Simulation summary

r2SCAN gives Au3 In2 Zn2 (C2/m) a wavelength of the reflectance dip of 430 nm and a dip reflectance of 67 %.

r²SCAN+rVV10 predicts that Hf1 S4 Sr2 (Pbam) has a ΔE_hull of 30 meV per atom, an E_coh of 5.47 eV per atom, a calculated density of 4.64 g/cm3 and a heat of formation with spin-orbit effects included of -2.196 eV per atom.

r2SCAN predicts that Al2 La1 O6 Sc1 (Imm2) (+1.6% (001) biaxial strain) has a maximum distance from Sc to its first-shell neighbors of 2.190 Å and an out-of-plane strain ε⊥ for the (001) orientation of -0.927 %.

MACE-MPA-0 (machine-learned potential) predicts that O3 Sc8 Te1 (I4mm) has a volume per atom of 19.8 A^3/atom.

r²SCAN+rVV10 gives C24H20CdN10O6 (P-1) a volume per atom of 9.7 A^3/atom.

In the lab, unstrained TeO3 (R-3c) shows a band gap of 3.1 eV (reanalysis of a published diffuse reflectance spectrum). HSE06 predicts that TeO3 (R-3c) (+1.6% uniaxial strain along [0001]) has a theoretical bandgap of 2.79 eV.

r2SCAN gives Ba5 Bi1 Pd2 (I4/mcm) a second-order elastic constant C11 of 39.0 GPa, a second-order elastic constant C12 of 19.5 GPa, a second-order elastic constant C13 of 17.0 GPa, a second-order elastic constant C33 of 32.2 GPa, a second-order elastic constant C44 of 10.4 GPa and a second-order elastic constant C66 of 8.0 GPa.

r²SCAN with HSE06 band edges gives a substitutional F impurity at the O site (F_O) in Al1 O4 Si1 Tl1 (Pnma) (4c site at fractional coordinates (0.01, 0.25, 0.56), growth optimized for forming this defect) (remark: further charges may be stable) an E_form (EF at midgap) of 0.26 eV.

r²SCAN+rVV10 predicts that SrSb (P63/mmc) has a magnitude of the Sb quadrupole coupling constant of 666 MHz and a highest NQR transition frequency for Sb of 200 MHz.

r²SCAN+rVV10 gives As1 Bi1 Ga1 Sr2 (P21/m) a plasma energy of 2.34 eV, an RMS Fermi velocity of 4.14 ×10⁵ m/s, an electrical resistivity times electron MFP of 38.8 ×10⁻¹⁶ Ω m², a lowest plasma frequency ωp of 0.66 eV, an ωp,max of 3.66 eV and a figure of merit ρλ along the optimal transport axis of 16.3 ×10⁻¹⁶ Ω m².

r²SCAN+U with spin-orbit coupling predicts that F15 Fe2 Mn2 Os1 (C2/c) has a θ_cant of 0.04 degrees and a weak ferromagnetic moment per magnetic atom of 0.132 μB.

DD-r²SCANH predicts that C8H5ClN4 (P-1) (+1% (001) biaxial strain) has a theoretical bandgap of 5.38 eV.

r²SCAN+rVV10 gives C5H9N2O8Yb (C2221) a m*h,∥c of 35 mₑ.

r²SCAN+rVV10 gives C13H14Br2 (P-1) a Pugh's ratio B/G of 1.95, a longitudinal wave velocity of 2.89 km/s, a shear wave velocity of 1.59 km/s, a Debye velocity of 1.78 km/s, a characteristic Debye temperature Θ of 242 K and a theoretical minimum κL of 0.71 W m-1 K-1.

r2SCAN predicts that the (210) surface of Zr4Ni5Sn4 (P-43m) has a γ_surf of 1.93 J/m².

r²SCAN+rVV10 with HSE06 band edges predicts that Li vacancy in Li2HPO3·H2O (P21/c) (site 4e at 0.31 0.16 0.44) (remark: further charges may be stable) has an unpaired-electron count n_unp at a net charge of 0 of 1 and an unpaired-electron count n_unp at a net charge of -1 of 0.00.